First-principles data

compound & symmetry & functional & volume [Å³/atom] & measured \\
\hline
niobium monoarsenide (NbAs) & I4₁md, no. 109 & CHGNet 0.3.0 (machine-learned potential) & 17.9 & volume 17.39 Å³/atom (diffraction) \\
Zn₂MoO₇Te & P2₁, no. 4 & BEEF-vdW & 15.3 & volume 14.14 Å³/atom (293 K, diffraction) \\
BiIn₃Ag₈ & R3m, no. 160 & PBEsol & 19.7 & - \\
Zn₅AuCo & P4/mmm, no. 123 & r2SCAN & 14.7 & - \\